spinel Mg2SiO4: theory against experiment

C12. Calculations give 113 GPa with PBEsol, 124.1 GPa with rigid-ion Morse (force field), 97.96 GPa with PBE, 115 GPa with r2SCAN and 98.94 GPa with MACE-MPA-0 (machine-learned potential). Experiment gives 112 GPa (γ, ringwoodite, spinel, 298 K) and 114 GPa (ringwoodite (γ), single crystal, Brillouin scattering).

Longitudinal speed of sound. Calculations give 10.1 km/s with r2SCAN, 9.54 km/s with rigid-ion Morse (force field), 9.838 km/s with PBEsol and 9.471 km/s with MACE-MPA-0 (machine-learned potential). Measurements give 9.86 km/s (ringwoodite, 298 K), 9.79 km/s (spinel, 298 K, isotropic aggregate (VRH)) and 9.81 km/s (ringwoodite).

Debye temperature. Calculations give 905.5 K with PBEsol, 832 K with rigid-ion Morse (force field), 940 K with r2SCAN and 871.1 K with MACE-MPA-0 (machine-learned potential). Measurements give 1019 K (spinel, calorimetric, Debye fit to Cp, 350-700 K, differential scanning calorimetry).

Density. Calculations give 3.57 g/cm³ with r²SCAN+U, 3.63 g/cm³ with HSEsol, 3.63 g/cm³ with r²SCAN0, 3.57 g/cm³ with HSE06, 3.547 g/cm³ with PBEsol, 3.454 g/cm³ with PBE, 3.59 g/cm³ with r²SCAN+rVV10 and 3.57 g/cm³ with r2SCAN. In the lab it is 3.563 g/cm³ (γ (ringwoodite), 298 K), 3.55 g/cm³ (γ spinel, 298 K, magnesium end-member) and 3.559 g/cm³ (ringwoodite (γ), single crystal).

Thermal expansion at 300 K. Calculations give 6.6 10⁻⁶/K with r²SCAN, quasi-harmonic to first order and 6.8 10⁻⁶/K with r2SCAN. In the lab it is 6.2 10⁻⁶/K (295 K, experimental ambient value) and 10.2 10⁻⁶/K (293 to 973 K, X-ray powder diffraction).

Bulk modulus. Calculations give 192 GPa with r²SCAN+U, 184.5 GPa with PBEsol, 190 GPa with HSE06, 161.1 GPa with MACE-MPA-0 (machine-learned potential), 182.2 GPa with rigid-ion Morse (force field), 192 GPa with r2SCAN, 165.8 GPa with PBE, 195 GPa with r²SCAN+rVV10 and 199 GPa with AFQMC on the volume (with the RPA's size correction). In the lab it is 184 GPa (spinel, 300 K) and 185 GPa (ultrasonics).

Volume. Calculations give 9.316 Å³/atom with MS2, 9.67 Å³/atom with PBE, 9.255 Å³/atom with r²SCAN+D3(BJ), 9.494 Å³/atom with revTPSS, 9.509 Å³/atom with TPSS, 9.687 Å³/atom with SevenNet-0 (machine-learned potential), 9.261 Å³/atom with PET-OMAD-S+D3(BJ) (machine-learned potential), 9.175 Å³/atom with LDA, 9.673 Å³/atom with PET-OMat-S (machine-learned potential), 9.35 Å³/atom with r2SCAN, 9.975 Å³/atom with RPBE, 9.41 Å³/atom with PBEsol, 9.35 Å³/atom with HSE06 and 9.756 Å³/atom with PBE+U. Experiment gives 9.36 Å³/atom (diffraction).

Formation energy. Calculations give -2.866 eV/atom with HSE06, -2.558 eV/atom with RPBE, -3.041 eV/atom with optB88-vdW, -3.249 eV/atom with LDA, -3.1 eV/atom with the RPA on formation and cohesion (on r²SCAN's orbitals), -2.855 eV/atom with WC, -3.081 eV/atom with r²SCAN+D3(BJ), -2.847 eV/atom with PBE+D3, -2.88 eV/atom with PBEsol, -2.772 eV/atom with PBE, -3.102 eV/atom with RPA@r²SCAN, -2.964 eV/atom with HSEsol, -3.162 eV/atom with SCAN+rVV10 and -3.024 eV/atom with r2SCAN. Measurements give -512 kcal/mol, or -3.17 eV/atom (formation enthalpy, spinel, 298 K), -2133.2 kJ/mol, or -3.1585 eV/atom (formation enthalpy, γ (spinel), 298 K, assessed from calorimetry and phase equilibria) and -2127 kJ/mol, or -3.1492 eV/atom (formation enthalpy, ringwoodite, 298 K).

Grüneisen parameter at 300 K. Calculations give 1.27 with r²SCAN, quasi-harmonic to first order. In the lab it is 1.2 (spinel, thermal gamma from thermochemical data) and 1.25 (ringwoodite, 300 K).

Heat capacity at 300 K. Calculations give 116.2 J/(K mol Mg2SiO4) with r²SCAN, quasi-harmonic to first order, at constant pressure, with the electrons' part, if any. Experiment gives 114 J/(mol K) (heat capacity, ringwoodite (γ), 298 K, calorimetry) and 113 J/(mol K) (heat capacity, ringwoodite, 300 K).